DFT results

At the DFT-r2SCAN level, tetragonal Ti2SiGeO8 [I-4m2] (same cell size and shape as Hf2SiGeO8) shows an elastic constant C11 of 214.8 GPa, an elastic constant C12 of 29.15 GPa, an elastic constant C13 of 121.8 GPa, an elastic constant C33 of 363.7 GPa and an elastic constant C44 of -7.76 GPa.
At the DFT-r2SCAN level, orthorhombic CaF2 [Pnma] shows an electron Frohlich coupling of 4.18, an electron polaron binding of 240 meV, an electron polaron mass of 1.7 m_e, a hole Frohlich coupling of 11.3 and a mean longitudinal polar phonon of 54 meV.
Experiment gives CaMoO4 (I41/a) a volume of 12.98 Å³/atom (diffraction). At the PET-MAD-S 1.6 (machine-learned potential) level, scheelite-type CaMoO4 [I41/a] shows a volume of 13.0 Å³ per atom.
According to DFT-r2SCAN, the (101) surface of NiPt [I41/amd] has a work function of 4.71 eV.
According to DFT-r2SCAN, CaPdAuSn [F-43m] has a colour CIELAB (L*) of 89, a colour CIELAB (a*) of -4, a colour CIELAB (b*) of 21 and a colour CIELAB (C*) of 22.
According to DFT-r2SCAN, the (10-11) surface of MoRu3 [P63/mmc] (ending in MoRu over 2 Ru) has an outer atoms move out from slab middle (Ru) of -0.19 Å and an outer atoms move out from slab middle (Mo) of -0.24 Å.
At the DFT-r2SCAN level, cubic Ni4SnSe8 [F-43m] shows a field gradient Vzz (Ni) of -0.38 ×10²¹ V/m², a field gradient's asymmetry (Ni) of 0.59, a quadrupole coupling size (Ni) of 1.48 MHz, a highest NQR line (Ni) of 0.779 MHz, a field gradient Vzz (Sn) of -0.49 ×10²¹ V/m² and a field gradient's asymmetry (Sn) of 0.00.
According to DFT-r2SCAN, orthorhombic Ni3Pt [Pmmm] has a reflectance (450 nm) of 68 %, a reflectance (550 nm) of 68 %, a reflectance (633 nm) of 71 % and a reflectance (650 nm) of 71 %.
According to DFT-r2SCAN, an isolated Y solute atom in monoclinic Ni3Sn4 [C2/m] (remark: it replaces Sn; with a chemical potential of 0.0 eV for the replaced atom) has a heat of solution from its element of -1.05 eV.
According to DFT-r2SCAN, amorphous Al56Y34Si10 oxide (remark: a learned potential made the glass) has a formation energy of -3.346 eV/atom.
At the r²SCAN+rVV10 level, VRh3 (111) on top of SrGeTeO6 (11-20) (remark: this method failed a lab check: work of separation) shows a work of separation of 2.72 J/m².
According to r²SCAN+U, monoclinic Tl2Cu3RuF12 [C2/m] has an electrons per atom (filled shells, Ru 4d) of 5.6, a band centre from the valence band top (filled shells, Ru 4d) of -4.03 eV, an electrons per atom (filled shells, F 2p) of 5.6 and a band centre from the valence band top (filled shells, F 2p) of -4.81 eV.
At the r²SCAN+rVV10 with HSE06 band edges level, a phosphorene/PbFI van der Waals heterostructure shows an electron barrier from the lower sheet into the upper of 0.367 eV.
According to vdW-DF2, the monoclinic Sc3AsSe2(010) surface [C2/m] (17.2 Å slab) has a work function of 3.88 eV.
At the r²SCAN with HSE06 band edges level, O vacancy in O3-NaRhO2 [R-3m] shows a zero phonon line (hole capture at charge -1) of 2.43 eV, a relaxation energy (hole capture at charge -1) of 0.44 eV, a mean phonon energy (hole capture at charge -1) of 48 meV, a lower bound on the Huang Rhys factor (hole capture at charge -1) of 9.3, a classical barrier to nonradiative capture (hole capture at charge -1) of 2.24 eV and an emission peak if radiative (hole capture at charge -1) of 1.99 eV.
At the DFT-r2SCAN level, tetragonal Y5Ni2In [I4/mcm] shows a nearest neighbours (Ni–Ni) of 2.73 Å, a nearest neighbours (Y–Ni) of 2.86 Å and a nearest neighbours (Y–In) of 3.28 Å.